Simulation summary

| Formula | Space group | Case | Theory | Remark | Result | expt. |
|---|---|---|---|---|---|---|
| VP2O7 | C2/c, monoclinic | - | r²SCAN+U | - | distance to the convex hull 20 meV per atom; crystal density 3.09 g/cm³ | - |
| Ta-Cu-Zn-Ga compound TaCuZnGa | Pmmm, orthorhombic | - | r²SCAN | - | N(EF) with SOC 0.31 per eV per atom | - |
| strontium nickel iridium boride (SrNiIrB2) | I-4m2, tetragonal | - | r²SCAN | - | ε″ (interband, 3 eV) 10; ε″ (interband, 5 eV) 5.4 | - |
| a-HfO0.88N0.75 | - | - | r²SCAN+rVV10 | a learned potential made the glass | amorphous limit of thermal conductivity (Cahill–Pohl) at 300 K 0.87 W/m·K; high-temperature limit of the Cahill-Pohl minimum thermal conductivity 0.96 W/m·K; longitudinal acoustic (LA) sound velocity vLA 4.65 km s⁻¹; shear wave speed 2.47 km s⁻¹ | - |
| Pd-Ni compound Pd4Ni5 | I4/mmm, tetragonal | neutral missing palladium atom, 27-atom cell, Ni-rich | GGA-PBEsol | - | E_f 1.83 eV | - |
| Sr-Rh-Ga compound SrRhGa2 | R-3m, rhombohedral | - | r²SCAN | - | L* value 77; a* 3; CIELAB b* 2; chroma in the CIE L*a*b* colour space 3 | - |
| Ba2NiPoO6 | C2/m, monoclinic | - | r²SCAN+U | - | energy offset ΔE to the next same-spin valence band 0.13 eV | - |
| ilmenite NiTiO3 | R-3 | at 8 GPa | HSE | - | maximum site-projected spin moment 1.706 Bohr magnetons | NiTiO3 (trigonal, R-3) at ambient pressure: ordered moment = 2.2 μB (for Ni, 4.2 K) |
| forsterite (magnesium orthosilicate) | Pnma, orthorhombic | mobile electrons | HSE06 + spin-orbit coupling | - | maximum PF/τ at 300 K 2.7 ×10¹⁰ W/(m K² s); maximum PF/τ at 600 K 7.6 ×10¹⁰ W/(m K² s); maximum PF/τ at 900 K 14 ×10¹⁰ W/(m K² s) | - |
| Hf(0001) deposited on HfO2(001) (tetragonal zirconia type) | - | - | r²SCAN+rVV10 | this method failed a lab check: a work of adhesion's change between two substrates | ideal work of separation (W_sep) 2.37 J/m2; adhesion energy Wad (capped at twice the metal's surface energy) 2.37 J/m2; angle of contact 84.6 degrees | - |
| potassium cadmium zinc chloride (K2CdZnCl6) | R-3, rhombohedral | - | r²SCAN+rVV10 | - | ab-plane hole mass 1.4 m0; effective mass of holes in the c direction 0.87 m0 | - |
| BaUTaO6 | P-31c | - | r²SCAN+U | - | in-plane (ab) electron effective mass 7.6 m0 | - |
| cobalt platinum telluride (Co3PtTe8) | C2/m, monoclinic | - | r²SCAN+rVV10 | - | real permittivity ε′ at 633 nm 1.8; imaginary part of the dielectric function at 633 nm 21 | - |
| Tl3Tm3NpS8 | R-3m | - | r²SCAN+rVV10 shifted to the HSE06 gap | 4f levels left out | calculated blueshift of the absorption onset from the bandgap 0.61 eV; direct absorption edge (α = 10 μm⁻¹) 3.49 eV; direct optical absorption coefficient α at λ = 589 nm 0.013 per μm; maximum theoretical PV efficiency for a 0.5-micrometer-thick absorber (direct absorption only) 7.8 % | - |
| CsLiSO3·2H2O | Cm, monoclinic | mobile electrons | HSE06 + spin-orbit coupling | - | thermopower S with 1e+18 carriers/cm³ at 900 K -708 μV/K; thermopower S with 1e+19 carriers/cm³ at 900 K -510 μV/K; thermopower S with 1e+20 carriers/cm³ at 900 K -314 μV/K; thermopower S with 1e+21 carriers/cm³ at 900 K -132 μV/K | - |
| InAlBSb3 | Pmn21 | - | r²SCAN | - | atomic volume 26.9 Å³ per atom | - |
| barium tin sulfide (Ba5SnS6) | C2/m, monoclinic | - | r²SCAN and r²SCAN+rVV10 | has imaginary modes | high-frequency dielectric constant ε∞ 5.29; refractive index (RI) 2.30; birefringence Δn 0.007; normal-incidence reflectivity from ε∞ 0.155; electronic polarizability αe 52.7 Å³ per formula unit; maximum polar-mode LO frequency ωLO 260 cm^-1 | - |
| strontium zinc nitride (Sr2ZnN2) | I4/mmm, tetragonal | - | r²SCAN + spin-orbit coupling | The undoped crystal's own electrons and holes change the coefficient by 10 μV/K or more up to 10¹⁸ per cm³ at 900 K, and the second set's often at heavier doping and lower temperature too. Those values hang on the gap, and on giving electrons and holes the same relaxation time. r2SCAN usually makes a gap too narrow. HSE06 gives these bands a gap of 1.64 eV | Seebeck coefficient S (undoped, DOS scattering, 600 K) -837 μV/K; Seebeck coefficient S (undoped, DOS scattering, 900 K) -471 μV/K | - |
| bct silicon | I4/mmm, tetragonal | at 6 GPa | r²SCAN+rVV10 | - | atomic volume 19.9 Å³ per atom | Si (Fd-3m) at ambient pressure: volume = 20.02 Å³/atom (diffraction) |
| copper gallium aluminum oxide (Cu2GaAlO4) | P-3m1, trigonal | magnesium atom occupying a copper lattice site | r²SCAN with HSE06 band edges | - | ε(+/0) − Ev 2.45 eV; Ec − ε(+/0) 0.44 eV | - |
| K4NdAc3S8 | R-3m | - | r²SCAN+rVV10 | - | energy separation ΔE to the next valence band 0.00 eV | - |
| Mo3Te4(01-12)/Ag3PSe4(110) interface | - | - | r²SCAN+rVV10 with HSE06 band edges | this method failed a lab check: a barrier's change between two metals on one substrate | electron Schottky barrier 0.89 eV; hole Schottky barrier 0.44 eV | - |
| ordered Sn0.8Ge0.2Te | R-3m, rhombohedral | - | GGA-PBEsol | - | second-order elastic constant C44 52.89 GPa; Poisson's ratio νH in the Hill approximation 0.230; polycrystalline longitudinal elastic wave velocity vl 3.725 km s⁻¹; polycrystalline transverse sound velocity 2.205 km s⁻¹; elastic Debye temperature θD 234.1 K | Sn0.8Ge0.2Te (alloy, NaCl type, Fm-3m): Debye temperature = 130 K (powder, effective value for Sn atoms, cubic phase, p-type, Mössbauer recoilless fraction) |
| Hf-Pt-In compound HfPt9In2 | P4/mmm, tetragonal | - | r²SCAN | - | free-carrier plasma frequency 3.59 eV; Fermi velocity vF (rms) 3.70 ×10⁵ m/s; resistivity–mean free path product (ρλ) 15.7 ×10⁻¹⁶ Ω m²; smallest principal plasma frequency 3.41 eV; plasma frequency along the direction where it is highest 3.68 eV; resistivity × MFP along the best axis 14.9 ×10⁻¹⁶ Ω m² | - |
| Ba2Zn2Ga3 | C2/m | - | r²SCAN | - | maximum ρλ over the transport axes 60.8 ×10⁻¹⁶ Ω m² | - |
| thallium indium chloride (Tl5InCl6) | C2/m, monoclinic | - | r²SCAN | - | r2SCAN gap without SOC 2.23 eV | - |
| Tb2Pt9Ge3 | C2/c | - | r²SCAN | - | maximum ρλ over the transport axes 60.3 ×10⁻¹⁶ Ω m² | - |
| Cu2MoSe4 | I-42m | - | r²SCAN+rVV10 | - | vibrational contribution to the free energy at 50 K 30 meV per atom; vibrational contribution to the free energy at 100 K 26 meV per atom; vibrational contribution to the free energy at 200 K 4 meV per atom; vibrational contribution to the free energy at 298 K -27 meV per atom; vibrational contribution to the free energy at 600 K -167 meV per atom; vibrational contribution to the free energy at 1000 K -413 meV per atom | - |
| CoAsTe | P2_1/c, monoclinic | - | r²SCAN | - | avg. Bader charge (Co) 0.16 e; avg. Bader charge (As) -0.12 e; avg. Bader charge (Te) -0.04 e | - |
| Pt-Pd-Hg compound Pt2Pd2Hg | Immm, orthorhombic | - | GGA-PBEsol | - | bulk modulus B0 208 GPa | - |
| amorphous Sc2O3-doped HfO2 (23.5 mol% Sc2O3) | - | - | r²SCAN+rVV10 | a learned potential made the glass; this method failed its lab check; its conductivities tend to be low | vibrational thermal conductivity at 100 K in the Allen–Feldman model 0.415 W/m·K; vibrational thermal conductivity at 150 K in the Allen–Feldman model 0.595 W/m·K; vibrational thermal conductivity at 200 K in the Allen–Feldman model 0.732 W/m·K; vibrational thermal conductivity at 250 K in the Allen–Feldman model 0.829 W/m·K; vibrational thermal conductivity at 400 K in the Allen–Feldman model 0.982 W/m·K; vibrational thermal conductivity at 500 K in the Allen–Feldman model 1.03 W/m·K | - |
| MgSb2Se4 | C2/m, monoclinic | 121Sb Mössbauer spectroscopy | r²SCAN+rVV10 | - | Sb Mössbauer isomer shift with respect to InSb -6.25 mm/s; eQV_zz(Sb) 6.66 mm/s; antimony electric field gradient (Vzz) -15.2 ×10²¹ V/m²; EFG asymmetry parameter η at the Sb site 0.04 | - |